First-principles data

Crystal & Space group & System & measured & Theory & Volume [Å³/atom] \\
\hline
Fe2Ba3O6 & Cm & - & - & DFT-r2SCAN & 19.6 \\
YSe2 & P21/c & - & - & DFT-r2SCAN & 23.2 \\
C40 NbSi2 & - & - & volume 14.60 Å³/atom (diffraction) & DFT-PBE & 14.7 \\
CaAu5 & F-43m & - & - & DFT-PBEsol & 19.2 \\
Sc4Ag3Rh & Im-3m & - & - & DFT (LDA) & 17.8 \\
CuAgSiS3 & Cc & - & - & r2SCANh & 19.2 \\
NbNS & Pmmn & - & - & r2SCAN+D4 & 17.4 \\
layered CoLiO2 & R-3m & under 15 GPa & CoLiO2 (R-3m) at ambient pressure: volume 8.04 Å³/atom (298 K, diffraction) & DFT-r2SCAN & 7.4 \\
cubic ReO3 & - & under 5 GPa & ReO3 (Pm-3m) at ambient pressure: volume 13.02 Å³/atom (diffraction) & rev-vdW-DF2 & 13.3 \\
VKBr3 & P21/c & - & - & DFT-r2SCAN & 29.8 \\
InPd3Na2 & R-3m & - & - & DFT-r2SCAN & 19.2 \\
LaRbO2 & R-3m & - & volume 19.82 Å³/atom (diffraction) & DFT-PBEsol & 19.3 \\